Simulation summary

## PdGeTe4 in P2/m
r2SCAN+rVV10 results
formation energy from the elements: -0.17 eV per atom

## Y2Pd4InAl in P-3m1
DFT-r2SCAN results
formation energy from the elements: -0.90 eV per atom

## BaPdGe2 in Cmcm
DFT-r2SCAN results
formation energy from the elements: -0.65 eV per atom

## RhCo4NiGa2 in R-3m
DFT-PBEsol results
formation energy from the elements: -0.09 eV per atom

## Y6Rh2Ag in Immm
DFT-r2SCAN results
formation energy from the elements: -0.50 eV per atom

## GeSi53 in F-43m
DFT-HSE06 results
formation energy from the elements: 0.00 eV per atom

## Lu2O3 in Ia-3
SCAN results
formation energy from the elements: -3.84 eV per atom
experimental value: formation enthalpy = -1878 kJ/mol (powder, 298 K, combustion calorimetry)

## MgHf3Co8 in P3m1
DFT-r2SCAN results
formation energy from the elements: -0.21 eV per atom

## CsK2Mg3H9 in R-3m
DFT-r2SCAN results
formation energy from the elements: -0.32 eV per atom

## Ag5InF8 in C2/m
AM05 results
remark: doubtful: it includes the strain energy of another functional's geometry
formation energy from the elements: -1.25 eV per atom

## W3S7 in P63cm
r2SCAN+rVV10 results
formation energy from the elements: -0.69 eV per atom

## LaMnAs2 in P4/nmm
DFT-r2SCAN results
formation energy from the elements: -1.05 eV per atom

## ScLa in P4/nmm
DFT (LDA) results
formation energy from the elements: 0.08 eV per atom

## CdGeN2 in Pna2_1
PET-OMat-S (machine-learned potential) results
formation energy from the elements: -0.02 eV per atom

## La3Pd2 in R-3
DFT-r2SCAN results
formation energy from the elements: -0.67 eV per atom

## FrBiO3 in R-3
DFT-r2SCAN results
formation energy from the elements: -1.19 eV per atom

## NiPd2Cu in P4/mmm
DFT-r2SCAN results
formation energy from the elements: -0.04 eV per atom

## HfRhCuZn in I-4m2
DFT-r2SCAN results
formation energy from the elements: -0.46 eV per atom

## YAlP2 in P3m1
DFT (LDA) results
remark: doubtful: it includes the strain energy of another functional's geometry
formation energy from the elements: -0.69 eV per atom

## Ti2FeCu in P4/mmm
RPA@r2SCAN results
formation energy from the elements: -0.19 eV per atom

## AgTaO3 in C2/m
DFT-HSE06 results
formation energy from the elements: -2.12 eV per atom

## W4ReS9Te in Cm
rVV10 results
formation energy from the elements: -0.68 eV per atom

## Li2MnN2 in P-3m1
DFT-r2SCAN results
formation energy from the elements: -0.64 eV per atom

## La4Ga2P in C2/m
DFT-r2SCAN results
formation energy from the elements: -0.87 eV per atom

## HfPdPtZn in I-4m2
DFT-r2SCAN results
formation energy from the elements: -0.85 eV per atom

## CsYCoSe3 in Cmcm
r2SCAN+rVV10 results
formation energy from the elements: -1.47 eV per atom

## NbFeNi2 in P4/mmm
DFT-r2SCAN results
formation energy from the elements: -0.08 eV per atom

## La2Ag2Al3 in Cmcm
DFT-r2SCAN results
formation energy from the elements: -0.37 eV per atom

## Cu2AuGa2 in C2/m
DFT-r2SCAN results
formation energy from the elements: -0.06 eV per atom

## ordered Zn0.25Cd0.75S in I-42m
MS1 results
formation energy from the elements: -0.67 eV per atom

## Na4ScPu3Se8 in R-3m
r2SCAN+rVV10 results
formation energy from the elements: -1.78 eV per atom

## Zn4SiGeO8 in C2/m
SevenNet-l3i5+D3(BJ) (machine-learned potential) results
formation energy from the elements: -1.76 eV per atom